Simulation summary

When sodium tellurate dihydrate in Fdd2 is calculated with r2SCAN+rVV10, the density is 3.55 g/cm³, the energy above competing phases is 25 meV/atom and the cohesive energy is 3.76 eV/atom.
We ran r2SCAN+U on Rb2FeTiO4 in C222_1 and found that its net moment is 0.00 μB/atom.
We ran r2SCAN+rVV10 on RuPb2H6 in Fm-3m and found that its volume is 11.5 Å³/atom.
When Ti2In5 in Cmmm is calculated with r²SCAN, the volume is 21.7 Å³/atom.
We ran GGA-PBE on MgOs3B4 in Cmcm and found that its density is 12.45 g/cm³, its energy above competing phases is -7 meV/atom, its cohesive energy is 6.69 eV/atom and its states at Fermi level is 0.33 per eV per atom.
We ran HSE on Co2VO5 in C2/c and found that its volume is 11.8 Å³/atom.
We ran G₀W₀@r2SCAN, before the exciton on Lu2Hf4O11 in Cm and found that its calculated band gap by G0W0, before the exciton is 6.58 eV.
When NaAgTe in Pnma is calculated with GGA-PBE, the net moment is 0.00 μB/atom.
We ran rev-vdW-DF2 on HgTaS2 in Aem2 and found that its density is 8.43 g/cm³ and its states at Fermi level is 0.49 per eV per atom.
We ran r²SCAN on Nb3Hg in Pm-3n and found that its density is 10.82 g/cm³ and its states at Fermi level is 1.482 per eV per atom.
We ran GGA-PBEsol on w-boron nitride in P6_3mc (P = 2.5 GPa) and found that its change in volume is -0.650 %.
We ran PET-OMAD-S (machine-learned potential) on Hg4Te3Se in P-43m and found that its energy of formation is -0.14 eV/atom.
When Rb3LiI4 in Pm-3m is calculated with rev-vdW-DF2, the volume is 45.6 Å³/atom.
When CsMnPO4 in R-3 is calculated with r2SCAN+U, the net moment is 0.00 μB/atom.
When γ-CuTi-type ZrAg (ε_[110] = +1.2%, uniaxial) is calculated with GGA-PBEsol, the volume is 19.5 Å³/atom. Measurements on unstrained ZrAg (P4/nmm) find a volume of 19.85 Å³/atom (diffraction).
We ran rev-vdW-DF2 on Hf2AsTe4Br in Pm and found that its net moment is 0.00 μB/atom.